Simulation summary

Formula & Symmetry & experiment & Theory & Result \\
\hline
Sc3Zr3MnAs2 & P-62m & - & r2SCAN with spin–orbit coupling & magnetic anisotropy constant 0.015 MJ/m³; magnetic anisotropy energy 0.017 meV per magnetic atom \\
Fe2Pd6Ga & Fmmm & - & r2SCAN with spin–orbit coupling & magnetic anisotropy constant 0.11 MJ/m³; magnetic anisotropy energy 0.043 meV per magnetic atom; magnetic anisotropy field 0.38 T; magnetic hardness parameter 0.52; bound on the energy product 99 kJ/m³; spin magnetisation 0.71 T \\
Fe2Pt5 & C2/c & - & r2SCAN with spin–orbit coupling & magnetic anisotropy constant 4.09 MJ/m³; magnetic anisotropy energy 1.3 meV per magnetic atom; magnetic hardness parameter 2.34; bound on the energy product 187 kJ/m³; spin magnetisation 0.97 T \\
Mn2Pd3In & Cmmm & - & r2SCAN with spin–orbit coupling & magnetic anisotropy constant 0.31 MJ/m³; magnetic anisotropy energy 0.090 meV per magnetic atom \\
BaCu2CrS4 & I222 & - & r2SCAN with spin–orbit coupling & magnetic anisotropy constant 0.037 MJ/m³; magnetic anisotropy energy 0.042 meV per magnetic atom \\
TiCrSb & Pnma & - & r2SCAN with spin–orbit coupling & magnetic anisotropy constant 0.30 MJ/m³; magnetic anisotropy energy 0.10 meV per magnetic atom \\
Fe2PdPt4Cu & P4mm & - & r2SCAN with spin–orbit coupling & magnetic anisotropy constant 4.84 MJ/m³; magnetic anisotropy energy 1.7 meV per magnetic atom; magnetic anisotropy field 15 T; magnetic hardness parameter 3.07; bound on the energy product 128 kJ/m³; spin magnetisation 0.80 T \\
VBO3 & P2_1/m & VBO3 (R-3c): net moment = 0.362 μB/atom (from static magnetisation) & r2SCAN with spin–orbit coupling & magnetic anisotropy constant 0.061 MJ/m³; magnetic anisotropy energy 0.018 meV per magnetic atom; spin magnetisation 0.49 T \\
La2CoAgC & P4/mmm & - & r2SCAN with spin–orbit coupling & magnetic anisotropy constant 0.13 MJ/m³; magnetic anisotropy energy 0.089 meV per magnetic atom \\
Ag2PdCr2S6 & C2/m & - & r2SCAN with spin–orbit coupling & magnetic anisotropy constant 0.055 MJ/m³; magnetic anisotropy energy 0.038 meV per magnetic atom \\
MnIn2TeO8 & Cmmm & - & r2SCAN with spin–orbit coupling & magnetic anisotropy constant 0.16 MJ/m³; magnetic anisotropy energy 0.14 meV per magnetic atom \\
Y2VPt9 & P4/mmm & - & r2SCAN with spin–orbit coupling & magnetic anisotropy constant 2.86 MJ/m³; magnetic anisotropy energy 3.5 meV per magnetic atom \\
Tl2Cr2TiSe6 & C2/m & - & r2SCAN with spin–orbit coupling & magnetic anisotropy constant 0.048 MJ/m³; magnetic anisotropy energy 0.041 meV per magnetic atom; spin magnetisation 0.26 T \\
YScMn2Si2 & P4mm & - & r2SCAN with spin–orbit coupling & magnetic anisotropy constant 0.28 MJ/m³; magnetic anisotropy energy 0.096 meV per magnetic atom \\
MgCo6Zn6 & Immm & - & r2SCAN with spin–orbit coupling & magnetic anisotropy constant 1.25 MJ/m³; magnetic anisotropy energy 0.22 meV per magnetic atom; magnetic anisotropy field 5.3 T; magnetic hardness parameter 2.13; bound on the energy product 69 kJ/m³; spin magnetisation 0.59 T \\
AgMnOTe & P4/nmm & - & r2SCAN with spin–orbit coupling & magnetic anisotropy constant 0.24 MJ/m³; magnetic anisotropy energy 0.12 meV per magnetic atom \\
RhPd2Pt2 & R-3m & - & r2SCAN with spin–orbit coupling & magnetic anisotropy constant 8.07 MJ/m³; magnetic anisotropy energy 3.8 meV per magnetic atom; magnetic anisotropy field 51 T; magnetic hardness parameter 7.95; bound on the energy product 32 kJ/m³; spin magnetisation 0.40 T \\
Co4Ni3 & P63/m & - & r2SCAN with spin–orbit coupling & magnetic anisotropy constant -0.11 MJ/m³; magnetic anisotropy energy -0.0069 meV per magnetic atom; spin magnetisation 1.49 T \\
C14H10MnN6O4 & Cc & - & r2SCAN with spin–orbit coupling & magnetic anisotropy constant 0.0030 MJ/m³; magnetic anisotropy energy 0.0075 meV per magnetic atom \\
V6CoRu5 & Immm & - & r2SCAN with spin–orbit coupling & magnetic anisotropy constant 0.028 MJ/m³; magnetic anisotropy energy 0.0040 meV per magnetic atom; magnetic hardness parameter 0.43; bound on the energy product 35 kJ/m³; spin magnetisation 0.43 T \\
MnPt4 & I4/m & - & r2SCAN with spin–orbit coupling & magnetic anisotropy constant 3.72 MJ/m³; magnetic anisotropy energy 1.8 meV per magnetic atom \\